{"formula": "CeNaFr₂I₆", "sg": "Fm3̄m, #225", "xc": "HSE06 hybrid DFT", "computed bandgap [eV]": 4.21}
{"formula": "ordered Sr₀.₇₅Ca₀.₂₅Ge₂", "sg": "R32, #155", "case": "(101̄4) face", "xc": "r2SCAN meta-GGA", "E_surf [J/m²]": 0.61}
{"formula": "amorphous Al30Mg28Si27Zr15 oxynitride with 50% N", "xc": "r²SCAN+rVV10", "remark": "a learned potential made the glass", "average Born effective charge of Al [e]": 2.66, "average Born effective charge of Mg [e]": 2.08, "average Born effective charge of N [e]": -2.46, "average Born effective charge of O [e]": -2.10, "average Born effective charge of Si [e]": 3.09, "average Born effective charge of Zr [e]": 4.39}
{"formula": "MgPb₂SSe₂", "sg": "Imm2, #44", "case": "+0.75% uniaxial strain along [100]", "xc": "DFT (PBEsol)", "remark": "without LO-TO splitting", "top zone-centre optical mode [cm⁻¹]": 215}
{"formula": "Al₂CuAsSe₂", "sg": "I4̄m2, #119", "case": "(100) face, 7.9 Å film", "xc": "PET-OMat-S (machine-learned potential)", "E_surf [J/m²]": 0.49}
{"formula": "rhombohedral BiBa₂SbO₆", "xc": "r2SCAN meta-GGA", "net spin moment [μ_B/atom]": 0.00}
{"formula": "GaCoGe", "sg": "F4̄3m, #216", "xc": "r2SCAN meta-GGA", "plasma energy [eV]": 6.77, "Fermi-surface rms average of vF [×10⁵ m/s]": 6.45, "electrical resistivity times electron MFP [×10⁻¹⁶ Ω m²]": 7.13}
{"formula": "Ba₆Sb₃IBr₂", "sg": "C2/m, #12", "xc": "r²SCAN+rVV10", "Br quadrupolar coupling magnitude [MHz]": 29.4, "max. NQR freq. (Br) [MHz]": 14.7}
{"formula": "PbPo", "sg": "Fm-3m", "xc": "r²SCAN+rVV10", "formation energy from the elements [eV/atom]": -0.33}
{"formula": "α-germanium(II) selenide", "sg": "Pnma, #62", "case": "on the r2SCAN+rVV10 structure", "xc": "QSGW", "computed smallest direct band-gap energy Eg,dir [eV]": 1.73, "observed": "smallest direct gap 1.15 eV (single crystal, room-temperature absorption)"}
{"formula": "Y4TiO4Se4", "sg": "C2/m", "case": "(010) surface, ending in Se (out of Y4TiO4Se4) over Y4TiO4Se3 (out of Y4TiO4Se4) and Y4TiO4Se4", "xc": "r2SCAN meta-GGA", "E_surf [J/m²]": 0.95}
{"formula": "C₁₀H₁₀Cl₄I₂N₂O₂U", "sg": "C2/m, #12", "xc": "r²SCAN+rVV10", "zz component of the O electric-field-gradient tensor in its principal axis system [×10²¹ V/m²]": -0.26, "EFG asymmetry parameter η at the O site": 0.14, "O quadrupolar coupling magnitude [MHz]": 0.161, "max. NQR freq. (O) [MHz]": 0.048, "zz component of the I electric-field-gradient tensor in its principal axis system [×10²¹ V/m²]": 120, "EFG asymmetry parameter η at the I site": 0.17}
{"formula": "NaYP2O7", "sg": "P21", "xc": "r2SCAN meta-GGA", "zz component of the Na electric-field-gradient tensor in its principal axis system [×10²¹ V/m²]": -0.46, "EFG asymmetry parameter η at the Na site": 0.84, "Na quadrupolar coupling magnitude [MHz]": 1.15, "max. NQR freq. (Na) [MHz]": 0.639, "zz component of the Y electric-field-gradient tensor in its principal axis system [×10²¹ V/m²]": -5.37, "EFG asymmetry parameter η at the Y site": 0.82}
{"formula": "CuYBaTeSe₂", "sg": "Cmcm, #63", "case": "electron transport", "xc": "r²SCAN with spin–orbit coupling", "remark": "The undoped crystal's own electrons and holes change the coefficient by 10 μV/K or more up to 10¹⁸ per cm³ at 900 K, and the second set's often at heavier doping and lower temperature too. Those values hang on the gap, and on giving electrons and holes the same relaxation time. r2SCAN usually makes a gap too narrow. HSE06 gives these bands a gap of 1.32 eV", "maximum PF/τ at 300 K [×10¹⁰ W/(m K² s)]": 4.2, "maximum PF/τ at 600 K [×10¹⁰ W/(m K² s)]": 11, "maximum PF/τ at 900 K [×10¹⁰ W/(m K² s)]": 20}
{"formula": "Mn₆N", "sg": "C2/m, #12", "xc": "r2SCAN meta-GGA", "incompressibility [GPa]": 85}
{"formula": "BaCs₂SiO₄", "sg": "P2₁/c, #14", "xc": "r2SCAN meta-GGA", "formation energy from the elements [eV/atom]": -2.63}
{"formula": "PdCu₅Y₂Ba₄O₁₄", "sg": "Fmmm, #69", "xc": "r²SCAN+U", "distance between the nearest copper and oxygen atoms [angstrom]": 1.85, "distance between the nearest palladium and oxygen atoms [angstrom]": 1.95, "distance between the nearest yttrium and oxygen atoms [angstrom]": 2.39, "distance between the nearest barium and oxygen atoms [angstrom]": 2.75}
{"formula": "WZ aluminium arsenide", "xc": "evGW0", "computed bandgap [eV]": 2.83, "observed": "AlAs (zincblende, F-43m): band gap 2.15 eV (298 K)"}
{"formula": "CaP₂O₆ (calcium metaphosphate)", "sg": "C2/c, #15", "xc": "r2SCAN meta-GGA", "zz component of the Ca electric-field-gradient tensor in its principal axis system [×10²¹ V/m²]": 2.79, "EFG asymmetry parameter η at the Ca site": 0.60, "Ca quadrupolar coupling magnitude [MHz]": 2.75, "max. NQR freq. (Ca) [MHz]": 0.567, "zz component of the P electric-field-gradient tensor in its principal axis system [×10²¹ V/m²]": -7.69, "EFG asymmetry parameter η at the P site": 0.34}
{"formula": "Pt₃Mg₂O₈", "sg": "C2/m, #12", "xc": "r²SCAN with spin–orbit coupling", "intrinsic electrical conductivity in the most conductive direction divided by the relaxation time at 900 K [×10¹⁸ per Ω m s]": 0.00034, "σ2/τ (undoped, 900 K) [×10¹⁸ per Ω m s]": 0.00020, "smallest principal value of intrinsic σ/τ at 900 K [×10¹⁸ per Ω m s]": 0.00019}
{"formula": "Ir₂Ti₂La", "sg": "I4/mmm, #139", "xc": "r2SCAN meta-GGA", "shear modulus of elasticity [GPa]": 32, "Young modulus [GPa]": 89}
{"formula": "Sn₈PdCa₄", "sg": "Pmm2, #25", "xc": "r2SCAN meta-GGA", "volume-normalised absorption cross-section of a small spherical particle in water over 400–700 nm [μm²/μm³]": 24, "volume-normalised absorption cross-section of a small spherical particle in water over 700–1350 nm [μm²/μm³]": 3.4}
{"formula": "AlCu₅Y₁₂", "sg": "Immm, #71", "xc": "r2SCAN meta-GGA", "interband part of Im ε(ω) at a photon energy of 3 eV": 8.3, "interband part of Im ε(ω) at a photon energy of 5 eV": 5.1}
{"formula": "ordered Sr₀.₅Ca₀.₅Ni₄Sn₂", "sg": "I422, #97", "xc": "r2SCAN meta-GGA", "zz component of the Sn electric-field-gradient tensor in its principal axis system [×10²¹ V/m²]": 11.0, "EFG asymmetry parameter η at the Sn site": 0.62}